Compound & Space group & Case & Functional & Remark & Result & experimental value \\
\hline
RbLi2As & R-3m & - & PET-MAD-S 1.6 (machine-learned potential) & - & lowest optical phonon at the zone centre (negative if imaginary) 44.92 cm⁻¹; mean lattice thermal conductivity at 300 K 1.732 W/(m K); lattice thermal conductivity across the c axis at 300 K 2.315 W/(m K); lattice thermal conductivity along the c axis at 300 K 0.566 W/(m K); mean lattice thermal conductivity at 300 K with a single isotope of each element 1.773 W/(m K) & - \\
C13H12ClCuN9S & Cmc21 & - & r2SCAN+rVV10 & - & energy above hull 192 meV/atom; cohesive energy 4.93 eV/atom; density 1.89 g/cm³ & - \\
LiC32O4N2H33 & P1 & - & r2SCAN+D4 & - & volume 8.4 Å³ per atom & - \\
Ba2Sc2O5 & Pbam & hole carriers & HSE06 + SOC & - & highest power factor over relaxation time (300 K) 11 ×10¹⁰ W/(m K² s); highest power factor over relaxation time (600 K) 18 ×10¹⁰ W/(m K² s); highest power factor over relaxation time (900 K) 22 ×10¹⁰ W/(m K² s) & - \\
Pt3Ge (112) (I4/mcm) on YFeO3 (001) (Pnma) & - & - & r2SCAN+rVV10 & - & shortest distance across 1.86 Å; interface dipole 0.703 eV & - \\
CsAcO2 & P63/mmc & - & r2SCAN meta-GGA & - & energy above hull 0.0 meV/atom; cohesive energy 5.21 eV/atom; density 7.13 g/cm³; formation energy with spin-orbit coupling -2.734 eV/atom & - \\
BaSr2Al2Sb4 & C2/m & - & r2SCAN+rVV10 & - & field gradient Vzz (Ba) 6.55 ×10²¹ V/m²; field gradient's asymmetry (Ba) 0.26; quadrupole coupling size (Ba) 37.4 MHz; highest NQR line (Ba) 18.9 MHz; field gradient Vzz (Sr) 1.85 ×10²¹ V/m²; field gradient's asymmetry (Sr) 0.38 & - \\
Co2PtAl3 & P4/mmm & - & DFT (PBEsol) & - & density of states within about 0.4 eV of the Fermi level 0.405 states/eV per atom; shear modulus (Hill average) 103.7 GPa; Young's modulus (Hill average) 264.8 GPa; elastic constant C11 363.8 GPa; elastic constant C12 82.76 GPa; elastic constant C13 157.8 GPa & - \\
SrMg3 & Fm-3m & - & r2SCAN meta-GGA & - & reflectance (450 nm) 72 %; reflectance (550 nm) 69 %; reflectance (633 nm) 67 %; reflectance (650 nm) 66 % & - \\
VW2MoSi8 & P4/mmm & - & LAK & - & formation energy -0.28 eV per atom & - \\
ZrGeF6 & Fm-3m & - & r2SCAN meta-GGA & - & field gradient Vzz (Zr) 0.00 ×10²¹ V/m²; field gradient Vzz (Ge) 0.00 ×10²¹ V/m²; field gradient Vzz (F) 6.45 ×10²¹ V/m²; field gradient's asymmetry (F) 0.00 & - \\
SiGe7 & P-4m2 & - & HSE06 hybrid DFT & - & calculated smallest direct gap 1.103 eV & - \\
Rh3VS4 & P-43m & - & r2SCAN meta-GGA & - & nearest neighbours (V–S) 2.21 Å; nearest neighbours (Rh–S) 2.32 Å & - \\
HoAuSn (110) (F-43m) on BeO2H2 (001) (P212121) & - & - & r2SCAN+rVV10 & - & work of separation 0.93 J/m²; shortest distance across 2.22 Å; interface dipole 1.22 eV & - \\
Mg2Ir5GaB2 & P4/mbm & - & r2SCAN meta-GGA & - & electrons per atom (filled shells, Ir 5d) 8.1; band centre from the Fermi level (filled shells, Ir 5d) -3.14 eV; electrons per atom (filled shells, Ga 4s) 1.1; band centre from the Fermi level (filled shells, Ga 4s) -7.83 eV; electrons per atom (filled shells, Ga 4p) 2.5; band centre from the Fermi level (filled shells, Ga 4p) -4.30 eV & - \\
YRh2Pt & R-3m & - & r2SCAN meta-GGA & - & field gradient Vzz (Rh) -4.01 ×10²¹ V/m²; field gradient's asymmetry (Rh) 0.63 & - \\
AuTl & Pnma & - & r2SCAN+SOC & - & formation energy -0.01 eV per atom & - \\
MgPb2SSe2 & P-3m1 & - & PET-OMAD-S (machine-learned potential) & - & bulk modulus 54 GPa & - \\
CaRhF6 & P312 & - & r2SCAN meta-GGA & - & Neel temperature 4.7 K; mean field temperature 13 K; Curie Weiss temperature -11 K; magnon bandwidth 7.0 meV; fastest magnon speed 4.7 km/s; slowest magnon speed 0.96 km/s & - \\
LiN3 (lithium azide) & C2/m & - & HSE06+D3, Reuss's bound, as under hydrostatic pressure & - & bulk modulus 34 GPa & bulk modulus = 19.1 GPa (equation of state) \\
zinc-blende indium bismuthide & - & - & r2SCAN+rVV10 & - & interband ε2 (3 eV) 13; interband ε2 (5 eV) 8.2 & - \\
Pd2FePt3Co2Ni2 & I4mm & - & PBEsol+DMFT & - & largest lasting moment of a d shell in the paramagnet 2.607 μB; largest instantaneous moment of a d shell 2.832 μB & - \\
CaY2O4 & Pnma & (101) surface, ending in O (out of YO) over O, Y (out of YO) and Ca, from the bulk band edges & HSE06 hybrid DFT & - & surface ionization energy 6.60 eV & - \\
CdZn3Se4 & Pmn21 & temperature: 600, bands: hse06, carriers: holes, doping: 19 & AMSET without the carriers' screening of phonons (r2SCAN's bands fitted to HSE06's, without spin-orbit coupling) & - & Seebeck coefficient with 10¹⁹ holes per cm³ at 600 K by AMSET 469 μV/K; peak power factor with holes at 600 K by AMSET 13.0 μW/(cm K²); peak power factor with holes at 600 K by AMSET along the best axis 14.2 μW/(cm K²); ratio of the best axis's peak power factor with holes at 600 K by AMSET to the worst axis's at that doping 1.2; peak figure of merit with holes at 600 K for an assumed lattice 0.51 & - \\
BaY2O4 (barium yttrium oxide) & Pnma & - & SCAN & - & calculated band gap 3.86 eV & - \\
Cr3WSb8 & P422 & -2.4% biaxial strain in the (110) plane & r2SCAN meta-GGA & - & volume 21.1 Å³ per atom & - \\
CaNi2TeO6 & R3 & - & r2SCAN+U & - & energy above hull 18 meV/atom; density 5.52 g/cm³; formation energy with spin-orbit coupling -1.728 eV/atom & - \\
ferroelectric orthorhombic hafnia & - & vacancy-F pair (V_O–F_O) & HSE06 hybrid DFT & - & binding energy (positive if they attract) (F_O(+1) + v_O(+2) → F_O–v_O(+3)) -0.27 eV; binding energy (positive if they attract) (F_O(+1) + v_O(+1) → F_O–v_O(+2)) -0.16 eV; binding energy (positive if they attract) (F_O(+1) + v_O(0) → F_O–v_O(+1)) -0.01 eV; binding energy (positive if they attract) (F_O(+1) + v_O(-1) → F_O–v_O(0)) 0.24 eV; binding energy (positive if they attract) (F_O(+1) + v_O(-2) → F_O–v_O(-1)) 0.47 eV; binding energy (positive if they attract) (F_O(-1) + v_O(-2) → F_O–v_O(-3)) 0.85 eV & - \\
Y6ZrO12 & R-3 & - & HSE06 hybrid DFT & - & electronic permittivity 5.20; refractive index 2.28; birefringence 0.064; reflectance below the gap 0.152; electronic polarisability 36.5 Å³ per formula unit & - \\
PbZr3O4F6 & Fm-3m & - & r2SCAN meta-GGA & - & rms displacement along one axis at 0 K (Pb) 0.037 Å; rms displacement along one axis at 0 K (Zr) 0.031 Å; rms displacement along one axis at 0 K (O) 0.052 Å; rms displacement along one axis at 0 K (F) 0.060 Å & - \\
Ti2Mn & I4/mmm & - & r2SCAN meta-GGA & - & wavelength (dip in reflectance) 610 nm; reflectance (dip in reflectance) 53 % & - \\
amorphous Si72Ca28 oxynitride with 17% N & - & - & r2SCAN+rVV10 & a learned potential made the glass & electronic dielectric constant 2.70; static dielectric constant 7.60 & - \\